Computed values

Ge3O8Ru (#71); DFT (LDA); calculated band gap 0.00 eV
Cs2CO3 (dicesium carbonate) (#14); hybrid DFT (HSE06); calculated band gap 4.74 eV
Na2PdSe2 (Immm); DD-RSH-CAM with spin-orbit coupling; calculated band gap 1.33 eV
Ir2La8Ru3 (#12); DFT (r2SCAN); calculated band gap 0.00 eV
perovskite CrInO3; HISS (remark: not the ground state); calculated band gap 4.05 eV
Mo3NPd (#221); DFT (r2SCAN); calculated band gap 0.00 eV
B2BiLuO6 (#148); G0W0 with spin-orbit coupling; calculated band gap 4.97 eV
Na2LaScSeS3 (Pm); hybrid DFT (HSE06); calculated band gap 2.85 eV
In2LaNiSi (#44), with the lattice vectors of LaPdIn2Si; HISS; calculated band gap 0.00 eV
Cs2O7Sb2Sc2 (#164); DFT (r2SCAN); calculated band gap 3.96 eV
C4Mg6O7Si4 (#164); hybrid DFT (HSE06); calculated band gap 2.76 eV
CGe2Si4Sn (#8), under biaxial strain of -4.5% in the (001) plane; hybrid DFT (HSE06); calculated band gap 0.00 eV
vacancy-ordered double perovskite cesium hexabromotellurate(IV) (#225), cell and ions relaxed in r2SCAN+rVV10; HSE06 with spin-orbit coupling; calculated band gap 2.42 eV [experiment: optical gap 1.9 eV (powder, absorption edge)]
InB3N3P (Amm2); DFT-PBEsol; calculated band gap 0.00 eV
BeCu2HgO5 (#3); r2SCAN+rVV10; calculated band gap 0.05 eV
B11 TiAg (P4/nmm); r2SCAN+D3(BJ)-ATM; calculated band gap 0.00 eV
Ni2Ga2Sn (P-3m1); hybrid DFT (HSE06); calculated band gap 0.00 eV
AgBr4KNa2 (#63); hybrid DFT (HSE06); calculated band gap 4.15 eV
VFePdNi (P2/m), on the lattice of MnFePdNi; optB88-vdW; calculated band gap 0.00 eV
beta-indium(II) selenide, [11-20] axis strained uniaxially by -1%; HSE06+D3; calculated band gap 1.34 eV [experiment: unstrained InSe (P63/mmc): band gap 1.34 eV (12 K, photoluminescence)]
MnC12N4H8Se2Cl2 (#2); hybrid DFT (HSE06); calculated band gap 2.71 eV
ordered Zr0.5Ti0.5Ni3 (#65); HISS+SOC; calculated band gap 0.00 eV
Ba2TmReO6 (Fm-3m); hybrid DFT (HSE06) (remark: 4f levels left out); calculated band gap 0.38 eV
Ca2Cl8NaTl (#10); hybrid DFT (HSE06); calculated band gap 3.26 eV
AlN3SiSr (#9); hybrid DFT (HSE06); calculated band gap 4.62 eV
AlClI2 (#8); hybrid DFT (HSE06); calculated band gap 3.41 eV
NbVS6 (P-1); vdW-DF2; calculated band gap 0.19 eV
B15Bi2K7O30Pb (#155); hybrid DFT (HSE06); calculated band gap 4.53 eV
GaNa4O4V (#166); DFT (r2SCAN); calculated band gap 0.00 eV
Sr6Ga2RuO12 (C2/m); hybrid DFT (HSE06); calculated band gap 0.86 eV
Ca2Fe22O33 (P1); hybrid DFT (HSE06); calculated band gap 0.98 eV
Ag2BiAsTe4 (P2/m); hybrid DFT (HSE06); calculated band gap 0.00 eV